compound & space group & system & theory & remark & result & lab value \\
\hline
Ba2InAsTe5 & Cmc21 & - & r²SCAN+rVV10 shifted to the HSE06 gap & - & computed offset of the absorption onset above the band gap 0.34 eV; threshold energy for direct absorption of 10 per micrometer 1.90 eV; direct-transition absorption coefficient α(589 nm) 26 per μm; ideal solar conversion efficiency of a 0.5 micron thick PV cell without phonon-assisted absorption 22.4 % & - \\
MgAl2S4/Sb2Te3 van der Waals heterostructure & - & - & r²SCAN+rVV10 with HSE06 band edges & this method failed a lab check: barrier for holes & band offset VBM(Sb2Te3) − VBM(MgAl2S4) 0.797 eV & - \\
tetragonal NiCoCaGe2 & I-4m2, no. 119 & - & LDA & - & average DOS within approximately ±0.2 eV of the Fermi level 0.786 states/eV per atom; maximum spin magnetic moment on a single atom 0.000 μB & - \\
orthorhombic LuO2H2Cl & Pnma, no. 62 & - & r²SCAN+rVV10 & - & highest lattice vibrational frequency 3709 1/cm; frequency of the uppermost LO branch as q → 0 3709 1/cm; mean vibrational frequency 750 1/cm; Debye temperature from the mean lattice vibrational frequency 1439 K; largest phonon DOS gap 2757 1/cm; zero-point energy correction 139.5 meV/atom & - \\
orthorhombic InCo2Y & Pmma, no. 51 & - & r2SCAN & - & occupation n_5p per In atom 2.4; mean energy of the filled indium 5p states measured from the Fermi level -2.74 eV & - \\
ZrSnSe4 & Imm2 & at 300 K & r²SCAN+rVV10 & - & median free path of the heat carriers 31 nm; median group velocity of heat-carrying phonons 1.9 km s⁻¹; median relaxation time τ of the heat carriers 14 ps & - \\
orthorhombic Ga3RuV12 & Pmmm, no. 47 & - & r2SCAN & - & average volume per atom 13.4 Å3/atom & - \\
monoclinic YLiKF5 & P21/c, no. 14 & barium incorporated on the potassium sublattice (BaK) & r²SCAN with HSE06 band edges & - & number of unpaired spins in charge state +1 0.00; number of unpaired spins in charge state 0 1; number of unpaired spins in charge state -1 0.00 & - \\
hcp In & - & - & r2SCAN & - & width of the energy range where the principal components of Re ε differ in sign 0.00 eV; average interband contribution to Im(ε) in the 800–2500 nm range 63 & - \\
rhombohedral IrMnMg2O6 & R3, no. 146 & - & r²SCAN+U & - & ηQ(Mn) 0.00 & - \\
monoclinic Sn2Ba6O & P21/c, no. 14 & - & r²SCAN+rVV10 & - & formation energy from the elements -1.12 eV per atom & - \\
SrSn(PO4)2 & C2/c & self-trapped hole & r2SCAN & - & self-trapping energy EST 0.99 eV; energy level above the valence band maximum 2.43 eV; distortion energy E_dist 1.44 eV; activation energy for hopping 0.34 eV & - \\
PaB2C & I41/amd & dilute Cu solute & r2SCAN & - & E_sol(Cu) 1.25 eV; enthalpy of solution of Cu at saturation 1.25 eV; relaxation volume of the Cu solute 7.8 Å^3; excess of the dissolution enthalpy at saturation over its element-referenced value 0.00 eV & - \\
alpha-NiS & - & - & r2SCAN & - & K/G 2.21; longitudinal wave velocity 5.81 km s⁻¹; transverse acoustic velocity 3.09 km s⁻¹; mean sound velocity vm 3.45 km s⁻¹; ΘD 426 K; minimum lattice thermal conductivity 1.1 W/m-K & Debye temperature = 373 K (calorimetric, low-temperature heat capacity) \\
orthorhombic AlGaMgO4 & Imma, no. 74 & temperature: 300 & r2SCAN & - & κph ∥ c (300 K, BTE, r2SCAN) 41.66 W/m-K & - \\
2H-CuYO2 & P63/mmc, no. 194 & at 2.5 GPa & r2SCAN & - & computed energy gap 3.01 eV & CuYO2 (phase not stated) at ambient pressure: optical gap = 3.5 eV \\
tetragonal AlPt5Ge & P4/mmm, no. 123 & - & r2SCAN & - & C11 309 GPa; C12 200 GPa; C13 170 GPa; C33 305 GPa; C44 97.8 GPa; C66 118 GPa & - \\
tetragonal IrMnZr2 & P4/mmm, no. 123 & - & r2SCAN & - & mean atoms-in-molecules (AIM) basin volume for Zr 14.3 Å^3; mean atoms-in-molecules (AIM) basin volume for Mn 17.6 Å^3; mean atoms-in-molecules (AIM) basin volume for Ir 25.2 Å^3 & - \\
triclinic C11H5AuCl2F5N & P-1, no. 2 & - & r²SCAN+rVV10 & - & mh* (5° from a) 2.0 mₑ; hole effective mass mh* at 5° from the b* axis 3.6 mₑ & - \\
Rb2TcI5Br & I4mm & - & r²SCAN+rVV10 & - & effective mass of holes in the a–b plane 0.74 mₑ; m*h,∥c 2.6 mₑ & - \\
Ag2RuF6 & P4/mnc & - & r2SCAN & - & dE_g/dP -45.5 meV/GPa; computed bandgap volume deformation potential αV 0.68 eV; computed direct band gap deformation potential ∂Eg,dir/∂ln V 0.59 eV; fractional change in magnetic moment per fractional change in volume 0.01; K 15.0 GPa & - \\
tetragonal TlAsO4 & I41/a, no. 88 & - & r²SCAN+rVV10 & - & formation energy from the elements -1.18 eV per atom & - \\
orthorhombic Ga2CaSr2Ge2 & Immm, no. 71 & - & r2SCAN & - & reflectance (λ = 450 nm) 49 %; reflectance (λ = 550 nm) 44 %; reflectance (λ = 633 nm) 41 %; reflectance (λ = 650 nm) 40 % & - \\
orthorhombic Pt2B & Fddd, no. 70 & - & r2SCAN & metallic, and in good metals electrons carry most of the heat & K/G 4.48; longitudinal wave velocity 4.33 km s⁻¹; transverse acoustic velocity 1.80 km s⁻¹; mean sound velocity vm 2.03 km s⁻¹; ΘD 257 K; minimum lattice thermal conductivity 0.79 W/m-K & - \\
monoclinic C5H6N2OS & P21/c, no. 14 & - & r²SCAN+rVV10 & - & O-site Vzz -14.2 ×10²¹ V/m²; ηQ(O) 0.42; magnitude of CQ(O) 8.77 MHz; highest nuclear quadrupole resonance frequency of oxygen 2.55 MHz; S-site Vzz 20.7 ×10²¹ V/m²; ηQ(S) 0.68 & - \\
orthorhombic Zn6Ni6Zr & Immm, no. 71 & - & r2SCAN & - & interband imaginary permittivity ε″ at 3 eV 12; interband imaginary permittivity ε″ at 5 eV 6.8 & - \\
Pd3Sn (100) [Pm-3m]/Tl (0001) [P63/mmc], coincidence cell 3 & - & - & r²SCAN+rVV10 & - & separation work 2.46 J/m²; minimum distance across the interface d_min 2.69 Å; work function difference (Pd3Sn minus Tl) 1.27 eV & - \\
tetragonal Ni6MnZr & P4/mmm, no. 123 & - & r2SCAN & - & CIELAB lightness L* 82; color coordinate a* -1; b* value 2; C*ab 2 & - \\
Pb (100) [Fm-3m]/SnTe (100) [Fm-3m] & - & - & r²SCAN+rVV10 & this method failed a lab check: work of separation & separation work 0.604 J/m² & - \\
RhPd4Cu5 & P4/mmm & - & r2SCAN & - & Rh-site Vzz -1.17 ×10²¹ V/m²; ηQ(Rh) 0.00 & - \\
tetragonal Cu4Ca2Si3P & P4mm, no. 99 & - & r2SCAN & - & C11 188 GPa; C12 40.0 GPa; C13 66.7 GPa; C33 194 GPa; C44 74.9 GPa; C66 49.7 GPa & - \\
triclinic ordered Hf0.5Ti0.5O2 & P-1, no. 2 & hole-type charge carriers & HSE06 with spin–orbit coupling & - & (PF/τ)_max (300 K) 16 ×10¹⁰ W/(m K² s); (PF/τ)_max (600 K) 39 ×10¹⁰ W/(m K² s); (PF/τ)_max (900 K) 52 ×10¹⁰ W/(m K² s) & - \\